Calculated properties

crystal; space group; system; method; remark; heat of formation [eV/atom]; experiment
Mo-Ni compound MoNi2; P6/mmm; -; RPA@r²SCAN; -; -0.01; -
Pt2Si; I4/mmm; -; HSE06; doubtful: it includes the strain energy of another functional's geometry; -0.87; formation enthalpy = -0.64 eV/atom (298.15 K, calorimetry)
actinium iron neptunium oxide (Ac2FeNpO8); P-1; -; r²SCAN+U; -; -2.94; -
tin selenide; Pm-3m; -; RPA@r²SCAN; -; -0.18; SnSe (Pnma): formation enthalpy = -92 kJ/mol, or -0.477 eV/atom (298 K)
potassium nickel chloride (K2NiCl4); I4/mmm; -; MACE-MPA-0 (machine-learned potential); -; -1.45; -
CaZnSi2O6; C2/c; -; r²SCAN; -; -2.85; -
Cu6IrO8Br; Fm-3m; -; r²SCAN; -; -0.77; -
Zr-Nb-In compound Zr2NbIn; P4/mmm; -; r²SCAN; -; -0.19; -
Hf-Au compound Hf5Au; Cmmm; -; r²SCAN+SOC; -; -0.13; -
LiMgYAg; I-4m2; 3 + 3 superlattice; HSE06; -; -0.10; -
Y2BiAs; P63/mmc; -; r²SCAN+rVV10; -; -1.44; -
Zn-Ga compound Zn5Ga3; I-4m2; -; r²SCAN; -; 0.08; -